First-principles data

1. hexagonal Al2 Hf1 Pd4 Y1 (space group P-6m2, hexagonal): r2SCAN electron phonon coupling lambda 0.39, three lowest branches share of lambda 25 %, superconducting temperature 0.23 K, superconducting temperature anisotropic 0.24 K, superconducting temperature by McMillan's formula 0.26 K, superconducting temperature by Allen and Dynes formula 0.27 K; vs lab value: Pd2Hf0.5Y0.5Al (alloy, Heusler, Fm-3m): superconducting temperature = 2.9 K (polycrystal, transition midpoint, resistivity)
2. Zr6AuIn (space group Pm-3): r2SCAN electron phonon coupling lambda 0.44, three lowest branches share of lambda 15 %, superconducting temperature 0.58 K, superconducting temperature anisotropic 0.62 K, superconducting temperature by McMillan's formula 0.65 K, superconducting temperature by Allen and Dynes formula 0.66 K
3. SrPtIn2 (space group Cmcm): PBEsol with spin–orbit coupling electron phonon coupling lambda 0.31, three lowest branches share of lambda 25 %, superconducting temperature 0.00 K, superconducting temperature anisotropic 0.00 K, Sommerfeld coefficient with phonon enhancement 5.3 mJ/(K² mol of formula units), states of both spins at Fermi level 0.43 per eV per atom
4. pyrite-type palladium diantimonide: r2SCAN electron phonon coupling lambda 0.29, three lowest branches share of lambda 23 %, superconducting temperature 0.00 K, superconducting temperature anisotropic 0.00 K, Sommerfeld coefficient with phonon enhancement 2.7 mJ/(K² mol of formula units), states of both spins at Fermi level 0.29 per eV per atom; vs lab value: superconducting temperature = 1.25 K
5. cubic Ca3 Ge4 Ir4 (space group I-43m, cubic): r2SCAN electron phonon coupling lambda 0.79, three lowest branches share of lambda 20 %, superconducting temperature 5.0 K, superconducting temperature anisotropic 5.1 K, superconducting temperature by McMillan's formula 5.5 K, superconducting temperature by Allen and Dynes formula 5.7 K; vs lab value: superconducting temperature = 1.8 K (roughly, from the heat capacity, on a polycrystal)
6. SrHgSn (space group P63mc): PBEsol with spin–orbit coupling electron phonon coupling lambda 0.17, three lowest branches share of lambda 32 %, superconducting temperature 0.00 K, superconducting temperature anisotropic 0.00 K, Sommerfeld coefficient with phonon enhancement 1.1 mJ/(K² mol of formula units), states of both spins at Fermi level 0.13 per eV per atom
7. hexagonal Dy1 In1 Mg1 (space group P-62m, hexagonal): r2SCAN electron phonon coupling lambda 0.09, three lowest branches share of lambda 21 %, superconducting temperature without 4f moments 0.00 K, superconducting temperature anisotropic without 4f moments 0.00 K, Sommerfeld coefficient with phonon enhancement 0.98 mJ/(K² mol of formula units), states of both spins at Fermi level 0.13 per eV per atom
8. hexagonal In1 Ni1 Th1 (space group P-62m, hexagonal): r2SCAN electron phonon coupling lambda 0.42, three lowest branches share of lambda 32 %, superconducting temperature 0.24 K, superconducting temperature anisotropic 0.40 K, superconducting temperature by McMillan's formula 0.28 K, superconducting temperature by Allen and Dynes formula 0.28 K